First-principles data

Hg4SSe3 in P3m1, No. 156 by GGA-PBEsol → minimum optical phonon frequency ω_min at the Γ point (imaginary modes negative) 19.53 cm^-1, directionally averaged lattice thermal conductivity κL at room temperature 0.819 W/m-K, phonon thermal conductivity κph in the plane normal to c at room temperature 0.806 W/m-K, c-axis lattice thermal conductivity at room temperature 0.846 W/m-K, average lattice thermal conductivity of the isotopically pure crystal at room temperature 0.821 W/m-K
SrPdH4 in Immm, No. 71, shear strain of +3% between the [001] and [100] directions by PET-OMAD-S (machine-learned potential) → minimum optical phonon frequency ω_min at the Γ point (imaginary modes negative) 113.4 cm^-1
CaZnGa2Al in I-4m2, No. 119, -1.5% biaxial strain parallel to (001) by r2SCAN meta-GGA → minimum optical phonon frequency ω_min at the Γ point (imaginary modes negative) 97.01 cm^-1
cubic ReO3 in Pm-3m, No. 221, at 6 GPa by HSEsol → minimum optical phonon frequency ω_min at the Γ point (imaginary modes negative) 395.1 cm^-1
AgAl7 in Pmmm, No. 47 by EAM (force field) → minimum optical phonon frequency ω_min at the Γ point (imaginary modes negative) 56.88 cm^-1
TaPt5 in Cmmm, No. 65, at 8 GPa by r2SCAN meta-GGA → minimum optical phonon frequency ω_min at the Γ point (imaginary modes negative) 99.66 cm^-1
SrGaN in P4/nmm, No. 129 by GGA-PBEsol → minimum optical phonon frequency ω_min at the Γ point (imaginary modes negative) 64.77 cm^-1, basal-plane resistivity due to electron-phonon scattering at room temperature 21.68 μΩ·cm, phonon-limited electrical resistivity ρc at room temperature 78.14 μΩ·cm, total EPC strength λ 0.336, electron MFP at room temperature 10.60 nm
Ruddlesden–Popper Sr3Ti2O7 by r2SCAN meta-GGA → minimum optical phonon frequency ω_min at the Γ point (imaginary modes negative) 85.75 cm^-1, orientationally averaged electronic relative permittivity εr,∞ 4.904, isotropically averaged refractive index n(λ → ∞) 2.214, Δn (ne − no) -0.044; vs lab value: electronic permittivity = 4.7 (powder, infrared reflectivity fit)